Task: estimate the DFT-LDA result for Rb6TeSe2 [Immm].
Answer: shear modulus (Hill average) 6.65 GPa, Young's modulus (Hill average) 17.68 GPa, highest zone-centre vibration of the computed cell 109.0 cm⁻¹, energy of mixing from Rb2Se and Rb2Te in the Fm-3m structure 5.107 meV/atom, Poisson's ratio (Hill average) 0.328 and longitudinal speed of sound in a polycrystal 2.715 km/s

Q: What does HSE give for orthorhombic iron orthotantalate [Cmmm, no. 65]?
A: The narrowing of the HSE06 gap on aligning the spins is 0.59 eV and the HSE06 gap with parallel spins is 2.71 eV.

Task: estimate the HSE result for rhombohedral MgAl₃TiN₅ [R3m, no. 160].
Answer: calculated least direct gap 2.84 eV, density 3.64 g/cm³ and energy above competing phases 58 meV/atom

Q: What does r2SCAN+rVV10 give for orthorhombic LuSI [Pmmn, no. 59]?
A: The density is 5.75 g/cm³, the energy above competing phases is -18 meV/atom and the cohesive energy is 5.04 eV/atom.
Experimentally, LuSI (hexagonal) has a density of 5.7 g/cm³ (X-ray density).

Q: What does r²SCAN give for Li6NiZn2Si3 [I-4m2]?
A: The least plasma energy over polarisations is 3.80 eV, the share of sunlight that a flat surface absorbs is 47 %, the plasmonic quality −ε1/ε2 at 555 nm is 0.00, the reflectance at 555 nm is 30 %, the transmittance of daylight through a film 10 nm thick is 53 % and the contrast of the reflectance between polarisations at 555 nm is 3 points.

Task: estimate the PET-MAD-S 1.6+D3(BJ) (machine-learned potential) result for a sheet of monoclinic ordered BiSbSe₁.₅Te₁.₅ [C2/m, no. 12] (2 ML).
Answer: cleavage energy 0.36 J/m2

Q: What does r²SCAN give for K9Pb [P-6m2]?
A: The largest atomic moment is 0.13 μB, the magnetisation is 0.01 T, the size of the spin polarisation at Fermi level is 13 % and the lead of parallel spins over the best other order is 23 meV per magnetic atom.

Q: What does B3LYP-D3(BJ) saddle energies with OrbMol vibrations in transition-state theory and a hole-coating simulation give for SiHF2(NMe2), 400 °C?
A: The log10 of the exposure that coats the hole, in Pa·s is 4.51 and the log10 of the slower surface's coated share is -3.14.

Q: What does r²SCAN give for CsOsO3N [C2/m]?
A: The volume is 20.8 Å³/atom.
Experiment gives CsOsO3N (Pnma) a volume of 20.53 Å³/atom (diffraction).

Q: What does GGA-PBEsol give for orthorhombic YZn₂ [Imma, no. 74]?
A: The formation energy is -0.42 eV/atom.
When it is measured, the formation enthalpy is -143.8 kJ/mol (powder, 298 K, zinc vapour pressure by dew point).

Task: estimate the r²SCAN result for cubic LiPaF₆ [Fm3̄m, no. 225].
Answer: magnetic moment 0.00 μB/atom

Q: What does r²SCAN give for tetragonal NbRe₂ [I4/mmm, no. 139]?
A: The density of states within about 0.2 eV of the Fermi level is 0.695 states/eV per atom, the mean Fermi velocity is 6.542 10⁵ m/s, the Drude plasma energy (mean over directions) is 7.813 eV, the Drude plasma energy (in the basal plane) is 8.124 eV, the Drude plasma energy (along c) is 7.152 eV and the resistivity times mean free path, ρλ (mean over directions) is 6.175 10⁻¹⁶ Ω m².

Task: estimate the r²SCAN result for palladium ((001) biaxial strain, ε = -1%).
Answer: volume 14.9 Å³/atom
As measured, unstrained Pd (Fm-3m) has a volume of 14.75 Å³/atom (diffraction).

Task: estimate the GGA-PBEsol result for zinc monoxide.
Answer: lowest optical phonon at the zone centre (negative if imaginary) 87.43 cm⁻¹, mean lattice thermal conductivity at 300 K 47.13 W/(m K), lattice thermal conductivity across the c axis at 300 K 44.66 W/(m K), lattice thermal conductivity along the c axis at 300 K 52.07 W/(m K) and mean lattice thermal conductivity at 300 K with a single isotope of each element 52.29 W/(m K)
Experimentally, it has a thermal conductivity of 60 W/(m K) (300 K), a thermal conductivity of 60 W/(m K) (wurtzite, in the basal plane) and a thermal conductivity of 54 W/(m K) (single crystal, along c, 300 K).

Q: What does GGA-PBEsol give for tetragonal NaBi [P4/mmm, no. 123]?
A: The logarithmic mean energy of the phonons that couple is 4.8 meV, the London penetration depth without defects is 37 nm, the coherence length without defects is 351 nm, the spread of the superconducting gap over the Fermi surface is 163 % and the product of λ and the phonons' mean square energy is 33 meV².

Q: What does r²SCAN give for Al substituting for Hf (site 1 of 2) in Hf3SnO8 [Immm] (1 in 6)?
A: The calculated widest gap near the Fermi level is 3.246 eV and the calculated gap between filled and empty levels is 0.000 eV.